{"compound": "PbGe₂Br₆", "system": "neutral Pb on the Ge site (Pb_Ge) in a sheet, supercell of 27 atoms", "method": "GGA-PBEsol", "calculated largest Eg near the Fermi energy [eV]": 2.323, "calculated HOMO-LUMO energy gap ΔEHL [eV]": 2.323}
{"compound": "SrPdTe", "space_group": "P6₃/mmc, #194", "method": "HISS+SOC", "calculated largest Eg near the Fermi energy [eV]": 0.740, "calculated HOMO-LUMO energy gap ΔEHL [eV]": 0.740}
{"compound": "Zn2Sn2P3Sb", "space_group": "C2", "system": "Bi substituting for Sb, 1 in 4", "method": "HSE", "calculated largest Eg near the Fermi energy [eV]": 0.973, "calculated HOMO-LUMO energy gap ΔEHL [eV]": 0.973}
{"compound": "SnZnSSe", "system": "Br substituting for Se in a sheet, 11.1% Br", "method": "HISS", "calculated largest Eg near the Fermi energy [eV]": 1.806, "maximum atom-resolved spin moment [μ_B]": 0.091}
{"compound": "NaBiHf2O6", "space_group": "C2/m", "system": "neutral O vacancy (2-fold site), 30-atom cell", "method": "DD-r²SCANH", "calculated largest Eg near the Fermi energy [eV]": 3.135, "calculated HOMO-LUMO energy gap ΔEHL [eV]": 3.135}
{"compound": "OsGa₂", "space_group": "Fddd, #70", "method": "HSE", "calculated largest Eg near the Fermi energy [eV]": 1.275, "calculated HOMO-LUMO energy gap ΔEHL [eV]": 1.275}
{"compound": "stannite Cu₂ZnSnSe₄", "method": "LC-ωPBE", "calculated largest Eg near the Fermi energy [eV]": 5.389, "calculated HOMO-LUMO energy gap ΔEHL [eV]": 5.389, "observed": "Cu2ZnSnSe4 (kesterite, I-4): band gap 1.0 eV (approximate value)"}
{"compound": "YFeF₆", "system": "2D sheet", "method": "HSE12", "calculated largest Eg near the Fermi energy [eV]": 6.082, "calculated HOMO-LUMO energy gap ΔEHL [eV]": 6.082, "maximum atom-resolved spin moment [μ_B]": 4.399}
{"compound": "Ga₃AlAs₃Sb", "space_group": "R3m, #160", "system": "Se at the As position (Se_As) (site 2 of 3), 1/12 substitution", "method": "HSE", "calculated largest Eg near the Fermi energy [eV]": 0.249, "calculated HOMO-LUMO energy gap ΔEHL [eV]": 0.000}
{"compound": "chalcopyrite CuBSe₂", "method": "PBE0", "calculated largest Eg near the Fermi energy [eV]": 3.068, "calculated HOMO-LUMO energy gap ΔEHL [eV]": 3.068}
{"compound": "naquite (FeSi)", "system": "Ti at the Fe position (Ti_Fe), dopant: Ti, 12.5%", "method": "HSE", "calculated largest Eg near the Fermi energy [eV]": 0.704, "calculated HOMO-LUMO energy gap ΔEHL [eV]": 0.704, "observed": "undoped FeSi (cubic, P213): band gap 0.06 eV (approximate, below 100 K; gap closes at higher temperature)"}
{"compound": "hexagonal LiO", "space_group": "P63/mmc", "system": "Be substituting for Li (site 2 of 2), 1 in 16", "method": "r²SCAN+D4", "calculated largest Eg near the Fermi energy [eV]": 1.832, "calculated HOMO-LUMO energy gap ΔEHL [eV]": 1.104, "observed": "undoped LiO (P63/mmc): optical gap 3.0 eV (powder, 295 K, UV/Vis diffuse reflectance)"}
{"compound": "GaS", "space_group": "R3̄m, #166", "system": "Sc at the Ga position (Sc_Ga), 1/14 substitution", "method": "AK13", "calculated largest Eg near the Fermi energy [eV]": 2.047, "calculated HOMO-LUMO energy gap ΔEHL [eV]": 2.047, "observed": "GaS (3-layer polytype, R-3m): band gap 2.55 eV (film, room-temperature photoluminescence)"}
{"compound": "MgZnSSe", "space_group": "Pm, #6", "system": "Br at the Se position (Br_Se) (site 3 of 4), dopant: Br, 12.5%", "method": "HSE", "calculated largest Eg near the Fermi energy [eV]": 2.762, "calculated HOMO-LUMO energy gap ΔEHL [eV]": 0.000}
{"compound": "Mg₃Cd₃S₄Te₂", "space_group": "P3m1, #156", "system": "I at the Te position (I_Te) (next to 1 Cd and 3 Mg), 1/8 substitution", "method": "HSE", "remark": "doubtful: the run may have ended in a false, metastable or unconverged electronic or spin state", "calculated largest Eg near the Fermi energy [eV]": 0.689, "calculated HOMO-LUMO energy gap ΔEHL [eV]": 0.000, "total magnetic moment per cell [μ_B]": 0.000, "maximum atom-resolved spin moment [μ_B]": 0.000}
{"compound": "Y₂CdSe₄", "space_group": "I4₁/amd, #141", "method": "GGA-PBEsol", "calculated largest Eg near the Fermi energy [eV]": 0.498, "calculated HOMO-LUMO energy gap ΔEHL [eV]": 0.498}
{"compound": "Cu₂InAlO₄", "space_group": "C2/m, #12", "system": "neutral In vacancy (V_In), supercell of 32 atoms", "method": "HSE", "calculated largest Eg near the Fermi energy [eV]": 1.236, "calculated HOMO-LUMO energy gap ΔEHL [eV]": 0.000, "total magnetic moment per cell [μ_B]": 3, "maximum atom-resolved spin moment [μ_B]": 0.448}
{"compound": "Pb₈Hf₄Ti₄SeO₂₃", "space_group": "P1, #1", "method": "HSE", "calculated largest Eg near the Fermi energy [eV]": 3.408, "calculated HOMO-LUMO energy gap ΔEHL [eV]": 3.408}
{"compound": "NaBiZr₂O₆", "space_group": "C2/m, #12", "system": "neutral native Na interstitial (Naᵢ), supercell of 30 atoms", "method": "HSE", "calculated largest Eg near the Fermi energy [eV]": 2.222, "calculated HOMO-LUMO energy gap ΔEHL [eV]": 1.528, "total magnetic moment per cell [μ_B]": 1, "maximum atom-resolved spin moment [μ_B]": 0.154}
{"compound": "MgZn3Sn2O8", "space_group": "Imm2", "system": "Ga substituting for Zn (6-fold site), 1 in 6", "method": "HSE", "calculated largest Eg near the Fermi energy [eV]": 2.511, "calculated HOMO-LUMO energy gap ΔEHL [eV]": 0.000}
{"compound": "pyrochlore La₂Zr₂O₇", "system": "Ge at the O position (Ge_O) (next to 4 La), 1/28 substitution", "method": "HSE", "calculated largest Eg near the Fermi energy [eV]": 2.863, "calculated HOMO-LUMO energy gap ΔEHL [eV]": 2.228}
{"compound": "Ga₃N₂P", "space_group": "R3, #146", "system": "Mn at the Ga position (Mn_Ga) (next to 3 N and 1 P), 1/24 substitution", "method": "evGW@r²SCAN", "remark": "doubtful", "calculated largest Eg near the Fermi energy [eV]": 0.958, "calculated HOMO-LUMO energy gap ΔEHL [eV]": 0.958}
{"compound": "stannite Cu₂ZnSnS₄", "system": "Se at the Zn position (Se_Zn), 1/4 substitution", "method": "r²SCAN", "calculated largest Eg near the Fermi energy [eV]": 0.417, "calculated HOMO-LUMO energy gap ΔEHL [eV]": 0.417}
{"compound": "BaSe₃", "space_group": "Cmcm, #63", "method": "HSE", "calculated largest Eg near the Fermi energy [eV]": 1.157, "calculated HOMO-LUMO energy gap ΔEHL [eV]": 1.157, "observed": "BaSe3 (P-421m): band gap 1.6 eV (powder, optical absorption edge)"}
{"compound": "B₄P₂AsSb", "space_group": "Pmm2, #25", "system": "neutral B vacancy (V_B) (next to 2 As and 2 P), supercell of 32 atoms", "method": "HSE", "remark": "doubtful", "calculated largest Eg near the Fermi energy [eV]": 0.761, "total magnetic moment per cell [μ_B]": 0.250, "maximum atom-resolved spin moment [μ_B]": 0.046}
{"compound": "Ba5Nb4O15", "space_group": "P-3m1", "system": "V substituting for Nb (6-fold site), 1 in 4", "method": "HSE", "calculated largest Eg near the Fermi energy [eV]": 3.263, "calculated HOMO-LUMO energy gap ΔEHL [eV]": 3.263, "observed": "undoped Ba5Nb4O15 (P-3m1): band gap 3.78 eV (powder, diffuse reflectance)"}
{"compound": "In₄Sn₃O₁₂", "space_group": "P1, #1", "system": "Mg at the In position (Mg_In) (site 3 of 4), 1/8 substitution", "method": "HSE", "calculated largest Eg near the Fermi energy [eV]": 1.901, "calculated HOMO-LUMO energy gap ΔEHL [eV]": 1.901, "total magnetic moment per cell [μ_B]": 1, "maximum atom-resolved spin moment [μ_B]": 0.507, "observed": "In4Sn3O12 (phase not stated): optical gap 3.5 eV (film, 1e+21 carriers per cm³, 298 K, rough value, sputtered at room temperature, degenerate n-type, optical transmission)"}
{"compound": "BaSrTe₂", "space_group": "R3m, #160", "method": "HISS", "calculated largest Eg near the Fermi energy [eV]": 2.776, "calculated HOMO-LUMO energy gap ΔEHL [eV]": 2.776}
{"compound": "NiAs-type MgTe", "method": "HSE", "calculated largest Eg near the Fermi energy [eV]": 1.406, "calculated HOMO-LUMO energy gap ΔEHL [eV]": 1.406, "observed": "MgTe (F-43m): band gap 3.6 eV"}
{"compound": "VSe", "space_group": "Cmcm, #63", "system": "Co at the vanadium position (Co_V), 1/16 substitution", "method": "HSE", "remark": "doubtful", "calculated largest Eg near the Fermi energy [eV]": 1.851}
{"compound": "Al₂SSe₂", "space_group": "I4₁md, #109", "system": "Cl at the S position (Cl_S), 1/6 substitution", "method": "r²SCAN", "remark": "doubtful", "calculated largest Eg near the Fermi energy [eV]": 2.368}
{"compound": "Ba₂LaRuO₆", "space_group": "R3̄, #148", "system": "Y at the Ba position (Y_Ba), 1/6 substitution", "method": "PBE0", "remark": "not the ground state; doubtful", "calculated largest Eg near the Fermi energy [eV]": 1.071}